Calculations on CrWCl6 (space group P312, trigonal) with r2SCAN+U (remark: the magnetic order is undecided) yield a net magnetic moment of 0.75 μB per atom.

Calculations on Mg2PtCd2 (space group Pn-3m) with DFT (r2SCAN) yield a net magnetic moment of 0.00 μB per atom.

With DFT (r2SCAN), we obtain for HgF2 (space group Cmce) a net magnetic moment of 0.00 μB per atom.

With DFT (r2SCAN), we obtain for ordered In0.75Ga0.25N (space group P-43m, cubic) a net magnetic moment of 0.00 μB per atom.

As measured, Fe0.5Cu0.5Cr2S4 (alloy, F-43m) has a saturation moment per atom of 0.4571 μB (4 K, SQUID magnetometry). With DFT (r2SCAN), we obtain for spinel CuFeCr4S8 a net magnetic moment of 0.50 μB per atom.

With r2SCAN+rVV10, we obtain for Lu4Ni2C4N (space group Pmm2, orthorhombic) a net magnetic moment of 0.00 μB per atom.

With DFT (r2SCAN), we obtain for CdI2-type CaI2 (space group P-3m1) a net magnetic moment of 0.00 μB per atom.

With DFT (r2SCAN), we obtain for NiCuAl (space group P-3m1, trigonal) a net magnetic moment of 0.00 μB per atom.